ZnTi6N4 (Cmcm) was studied in r2SCAN, where its r2SCAN electron-phonon resistivity at 300 K in the lowest-resistivity direction equals 44.65 μΩ·cm.

Within r2SCAN, Cu₃AsS (P2₁/m) is found to have an average QTAIM charge of Cu of 0.40 e, an average QTAIM charge of As of -0.43 e and an average QTAIM charge of S of -0.77 e.

Within HSE06, amorphous Si54Al41La5 oxide (remark: a learned potential made the glass) is found to have a computed Eg (with band tails) of 5.715 eV.

VSb₂Se₄ (C2/m) was studied in r2SCAN+rVV10, where its closest V–Se contact distance equals 2.61 Å and its closest Sb–Se contact distance equals 2.63 Å.

When WSi2 (I4/mmm) is measured, the C33 is 552.3 GPa, the C44 is 211.6 GPa and the C66 is 217.5 GPa. Within optB88-vdW, tetragonal tungsten disilicide (I4/mmm) is found to have a C33 of 502 GPa, a C44 of 187 GPa and a C66 of 189 GPa.

Within r2SCAN, CoNi2 (C2/m) is found to have an average QTAIM charge of Co of 0.17 e and an average QTAIM charge of Ni of -0.08 e.

Within r2SCAN+U, the (110) facet of Ba₄CoNbO₈ (Cmmm) (a half-occupied layer of Co termination above BaO, from the bulk band edges) is found to have a surface ionization energy of 4.0 eV.

Within DD-RSH-CAM, the V_O defect in barium tetragermanate (BaGe₄O₉) (P321) (site 6g at 0.25 0.51 0.33) (remark: further charges may be stable) is found to have a (0/2+) thermodynamic transition level above the valence band edge of 4.43 eV and a (0/2+) thermodynamic transition level below the conduction band edge of 2.84 eV.

VMoSe4 (P-6m2) was studied in r2SCAN+rVV10, where its saturation magnetic polarisation Js equals 0.094 T.

Ca₂Au₆Zn₃ (R3̄c) was studied in r2SCAN, where its ρ × λ (worst axis) equals 19.5 ×10⁻¹⁶ Ω m².

TaNb₂Mn (Immm) was studied in HSE06, where its min. optical phonon freq. at Γ (imag. as negative) equals 135.3 1/cm.

In₄N₃Sb (Pm) was studied in LDA, where its atomic volume equals 19 Å3/atom.